With r2SCAN+rVV10, we obtain for Rb3LiAg2Si3Te9 (space group P213) (temperature: 300) a phonon thermal conductivity κ_ph in the direction where it is highest, from the Boltzmann equation with r2SCAN at room temperature of 0.17 W m-1 K-1, a lattice contribution to the thermal conductivity at room temperature (directional average, single isotope per element, r2SCAN + BTE) of 0.17 W m-1 K-1, a Γ_4ph/Γ_total of heat-carrying phonons at room temperature (r2SCAN, BTE) of 17.4 %, a MFP below which phonons contribute 50% of κ_lat at room temperature (r²SCAN, BTE) of 7.4 nm, a lattice thermal conductivity along the a axis at room temperature from the Boltzmann transport equation with r2SCAN of 0.17 W m-1 K-1 and a b-axis κ_l at room temperature obtained by solving the BTE with the r²SCAN functional of 0.17 W m-1 K-1. With r²SCAN, we obtain for CaMg3SiN4 (space group I41/a) a phonon thermal conductivity κ_ph in the direction where it is highest, from the Boltzmann equation with r2SCAN at room temperature of 4.90 W m-1 K-1. With r²SCAN, we obtain for Ga2Al4O9 (space group P-3c1) a phonon thermal conductivity κ_ph in the direction where it is highest, from the Boltzmann equation with r2SCAN at room temperature of 17.66 W m-1 K-1. With r2SCAN+rVV10, we obtain for B3 BeTe (temperature: 300) a phonon thermal conductivity κ_ph in the direction where it is highest, from the Boltzmann equation with r2SCAN at room temperature of 83.51 W m-1 K-1, a lattice contribution to the thermal conductivity at room temperature (directional average, single isotope per element, r2SCAN + BTE) of 169.32 W m-1 K-1, a Γ_4ph/Γ_total of heat-carrying phonons at room temperature (r2SCAN, BTE) of 10.5 %, a MFP below which phonons contribute 50% of κ_lat at room temperature (r²SCAN, BTE) of 178.2 nm, a lattice thermal conductivity along the a axis at room temperature from the Boltzmann transport equation with r2SCAN of 83.51 W m-1 K-1 and a b-axis κ_l at room temperature obtained by solving the BTE with the r²SCAN functional of 83.51 W m-1 K-1. With r²SCAN, we obtain for Mg2OS (space group Pmmn) a phonon thermal conductivity κ_ph in the direction where it is highest, from the Boltzmann equation with r2SCAN at room temperature of 12.04 W m-1 K-1. With r2SCAN+rVV10, we obtain for Mg3CdTe4 (space group P-43m) (temperature: 300) a phonon thermal conductivity κ_ph in the direction where it is highest, from the Boltzmann equation with r2SCAN at room temperature of 6.66 W m-1 K-1, a lattice contribution to the thermal conductivity at room temperature (directional average, single isotope per element, r2SCAN + BTE) of 6.83 W m-1 K-1, a Γ_4ph/Γ_total of heat-carrying phonons at room temperature (r2SCAN, BTE) of 19.0 %, a MFP below which phonons contribute 50% of κ_lat at room temperature (r²SCAN, BTE) of 124.5 nm, a lattice thermal conductivity along the a axis at room temperature from the Boltzmann transport equation with r2SCAN of 6.66 W m-1 K-1 and a b-axis κ_l at room temperature obtained by solving the BTE with the r²SCAN functional of 6.66 W m-1 K-1. With r²SCAN, we obtain for GeSiO4 (space group Cmmm) (temperature: 300) a phonon thermal conductivity κ_ph in the direction where it is highest, from the Boltzmann equation with r2SCAN at room temperature of 67.59 W m-1 K-1, a lattice contribution to the thermal conductivity at room temperature (directional average, single isotope per element, r2SCAN + BTE) of 54.85 W m-1 K-1, a Γ_4ph/Γ_total of heat-carrying phonons at room temperature (r2SCAN, BTE) of 2.0 %, a MFP below which phonons contribute 50% of κ_lat at room temperature (r²SCAN, BTE) of 63.4 nm, a lattice thermal conductivity along the a axis at room temperature from the Boltzmann transport equation with r2SCAN of 40.63 W m-1 K-1 and a b-axis κ_l at room temperature obtained by solving the BTE with the r²SCAN functional of 49.03 W m-1 K-1. With r²SCAN, we obtain for RbNaMgCl4 (space group Pmc21) a phonon thermal conductivity κ_ph in the direction where it is highest, from the Boltzmann equation with r2SCAN at room temperature of 1.54 W m-1 K-1. In the lab, CdP2 (P43212) shows a thermal conductivity of 15 W/(m K) (single crystal, 300 K). With r²SCAN, we obtain for CdP2 (space group I4122) (temperature: 300) a phonon thermal conductivity κ_ph in the direction where it is highest, from the Boltzmann equation with r2SCAN at room temperature of 6.95 W m-1 K-1, a lattice contribution to the thermal conductivity at room temperature (directional average, single isotope per element, r2SCAN + BTE) of 5.31 W m-1 K-1, a Γ_4ph/Γ_total of heat-carrying phonons at room temperature (r2SCAN, BTE) of 7.7 %, a MFP below which phonons contribute 50% of κ_lat at room temperature (r²SCAN, BTE) of 96.9 nm, a lattice thermal conductivity along the a axis at room temperature from the Boltzmann transport equation with r2SCAN of 4.35 W m-1 K-1 and a b-axis κ_l at room temperature obtained by solving the BTE with the r²SCAN functional of 4.35 W m-1 K-1. Calculations on ZnBeTe2 (space group P-4m2) (temperature: 300) with r2SCAN+rVV10 yield a phonon thermal conductivity κ_ph in the direction where it is highest, from the Boltzmann equation with r2SCAN at room temperature of 22.64 W m-1 K-1, a lattice contribution to the thermal conductivity at room temperature (directional average, single isotope per element, r2SCAN + BTE) of 23.42 W m-1 K-1, a Γ_4ph/Γ_total of heat-carrying phonons at room temperature (r2SCAN, BTE) of 11.6 %, a MFP below which phonons contribute 50% of κ_lat at room temperature (r²SCAN, BTE) of 119.2 nm, a lattice thermal conductivity along the a axis at room temperature from the Boltzmann transport equation with r2SCAN of 22.64 W m-1 K-1 and a b-axis κ_l at room temperature obtained by solving the BTE with the r²SCAN functional of 22.64 W m-1 K-1. With r²SCAN, we obtain for Al8SbAs7 (space group F-43m) a phonon thermal conductivity κ_ph in the direction where it is highest, from the Boltzmann equation with r2SCAN at room temperature of 57.05 W m-1 K-1. Calculations on MgZnTi2O6 (space group R3) with r²SCAN yield a phonon thermal conductivity κ_ph in the direction where it is highest, from the Boltzmann equation with r2SCAN at room temperature of 6.55 W m-1 K-1.